{"compound": "TlAuBr4", "space_group": "C2/c, No. 15", "method": "r2SCAN+rVV10", "energy of formation [eV per atom]": -0.48}
{"compound": "rocksalt BaTe", "space_group": "Fm-3m, No. 225", "system": "ε_[110] = -1.5%, uniaxial", "method": "PBE+D3(BJ)", "volume [Å³ per atom]": 42.1, "measured": "unstrained BaTe (Fm-3m): volume 42.62 Å³/atom (diffraction)"}
{"compound": "CsAcOs4P4", "space_group": "P4/mmm, No. 123", "system": "(001) surface plane", "method": "PBE", "work function [eV]": 1.07}
{"compound": "Al", "space_group": "Fm-3m, No. 225", "system": "P = 12 GPa", "method": "PET-OMat-S (machine-learned potential)", "volume [Å³ per atom]": 14.6, "measured": "Al (Fm-3m) at ambient pressure: volume 16.60 Å³/atom (diffraction)"}
{"compound": "Sr2RuH4", "space_group": "Cmcm, No. 63", "method": "r2SCANh", "volume [Å³ per atom]": 15.6}
{"compound": "ZnGaAsTe", "space_group": "Pmn21", "method": "HSE06", "calculated least direct gap [eV]": 1.53}
{"compound": "BaCd2P2", "space_group": "P-3m1", "method": "r²SCAN", "density [g/cm³]": 5.47, "energy above competing phases [meV/atom]": -85, "cohesive energy [eV/atom]": 2.95}
{"compound": "TiPtAl", "space_group": "P63/mmc, No. 194", "method": "r2SCAN, from the optical spectrum", "plasma energy of the free electrons [eV]": 5.33}
{"compound": "K3Cu3P2", "space_group": "R-3m", "method": "r²SCAN", "density [g/cm³]": 3.32, "energy above competing phases [meV/atom]": -48, "cohesive energy [eV/atom]": 3.04}
{"compound": "ZrSn2O6", "space_group": "P-31m", "method": "r2SCAN+rVV10", "volume [Å³ per atom]": 12.1}
{"compound": "rocksalt MgS", "system": "biaxially strained by +1% in the (001) plane", "method": "PET-OMat-S (machine-learned potential)", "mean lattice thermal conductivity at 300 K [W/(m K)]": 12.77, "lattice thermal conductivity across the c axis at 300 K [W/(m K)]": 12.07, "lattice thermal conductivity along the c axis at 300 K [W/(m K)]": 14.17, "mean lattice thermal conductivity at 300 K with a single isotope of each element [W/(m K)]": 13.24}
{"compound": "InAlP2", "space_group": "P3m1, No. 156", "method": "LDA", "hole mass (harmonic mean over directions) [m_e]": 0.296}
{"compound": "Ni9O10", "space_group": "P-1", "method": "r2SCAN+U", "calculated band gap [eV]": 0.66}
{"compound": "strontiofluorite (SrF2)", "system": "biaxially strained by +0.5% in the (110) plane", "method": "PBEsol", "static permittivity": 7.5, "measured": "unstrained SrF2 (Fm-3m): static permittivity 6.5 (300 K, 500 Hz to 100 GHz)"}
{"compound": "KF·2H2O", "space_group": "Pmc21, No. 26", "method": "HSE06", "calculated least direct gap [eV]": 7.48}
{"compound": "PbI2", "space_group": "Pbcn, No. 60", "method": "r2SCAN+rVV10", "density [g/cm³]": 5.80, "energy above competing phases [meV/atom]": 41, "cohesive energy [eV/atom]": 2.69, "measured": "PbI2 (P-3m1): density 6.2 g/cm³ (300 K), cohesive energy 1.97 eV per atom"}